Formula & Symmetry & Theory & Remark & Result & experiment \\
\hline
ReBrCl$_3$ & No. 12 & r2SCAN+rVV10 & - & energy above hull 4 meV/atom; cohesive energy 3.45 eV/atom; density 5.22 g/cm³; formation energy with spin-orbit coupling -0.753 eV/atom & - \\
Hg$_2$PdF$_4$ & No. 71 & r2SCAN+rVV10 & - & energy above hull 74 meV/atom; cohesive energy 2.71 eV/atom; density 8.04 g/cm³; formation energy with spin-orbit coupling -1.340 eV/atom & - \\
LaSi & No. 63 & r2SCAN & - & energy above hull 0.0 meV/atom; cohesive energy 5.11 eV/atom; density 5.37 g/cm³ & LaSi (Pnma): density = 5.43 g/cm³ (X-ray) \\
PbV$_2$O$_6$ & No. 12 & r2SCAN+rVV10 & - & energy above hull 12 meV/atom; cohesive energy 5.67 eV/atom; density 5.45 g/cm³; formation energy with spin-orbit coupling -2.290 eV/atom & PbV2O6 (Pnma): density = 5.88 g/cm³; PbV2O6 (Pnma): formation enthalpy = -1842 kJ/mol (room-temperature solution calorimetry) \\
NaBa$_3$Pu$_2$O$_9$ & No. 1 & r2SCAN+U & - & energy above hull 41 meV/atom; density 7.31 g/cm³ & - \\
RbTlCdO$_2$ & No. 12 & r2SCAN+rVV10 & - & energy above hull 117 meV/atom; cohesive energy 3.12 eV/atom; density 6.55 g/cm³; formation energy with spin-orbit coupling -1.056 eV/atom & - \\
CsNaNpCl6 & P-31c & r2SCAN+rVV10 & - & energy above hull 41 meV/atom; cohesive energy 3.89 eV/atom; density 3.13 g/cm³; formation energy with spin-orbit coupling -2.251 eV/atom & - \\
CrTe$_3$ & No. 14 & r2SCAN+rVV10 & - & energy above hull 2 meV/atom; cohesive energy 3.10 eV/atom; density 6.18 g/cm³; formation energy with spin-orbit coupling -0.281 eV/atom & - \\
Pu$_2$Cl$_8$F & No. 2 & r2SCAN+rVV10 & - & energy above hull 103 meV/atom; cohesive energy 3.78 eV/atom; density 4.77 g/cm³; formation energy with spin-orbit coupling -2.092 eV/atom & - \\
Ac2NI3 & C2/m & r2SCAN+rVV10 & - & energy above hull 62 meV/atom; cohesive energy 4.58 eV/atom; density 6.49 g/cm³; formation energy with spin-orbit coupling -1.762 eV/atom & - \\
Na$_3$Nd$_2$HoSe$_6$ & No. 12 & r2SCAN+rVV10 & 4f levels left out & energy above hull 4 meV/atom; density 5.27 g/cm³ & - \\
Y$_3$BeCrS$_7$ & No. 173 & r2SCAN & - & energy above hull 48 meV/atom; cohesive energy 5.24 eV/atom; density 3.82 g/cm³ & - \\
TlHgPF$_6$ & No. 8 & r2SCAN+rVV10 & - & energy above hull 63 meV/atom; cohesive energy 3.70 eV/atom; density 6.30 g/cm³; formation energy with spin-orbit coupling -2.340 eV/atom & - \\
Tl$_3$NpSb$_3$S$_8$ & No. 166 & r2SCAN+rVV10 & - & energy above hull 42 meV/atom; cohesive energy 3.66 eV/atom; density 6.01 g/cm³; formation energy with spin-orbit coupling -0.640 eV/atom & - \\
CsScTe$_3$O$_8$ & No. 2 & r2SCAN & - & energy above hull 0.0 meV/atom; cohesive energy 4.42 eV/atom; density 4.84 g/cm³; formation energy with spin-orbit coupling -1.776 eV/atom & - \\
Ba$_3$Cu$_2$Fe$_2$O$_5$Se$_2$ & No. 139 & r2SCAN & - & energy above hull 9 meV/atom; cohesive energy 4.93 eV/atom; density 6.40 g/cm³ & - \\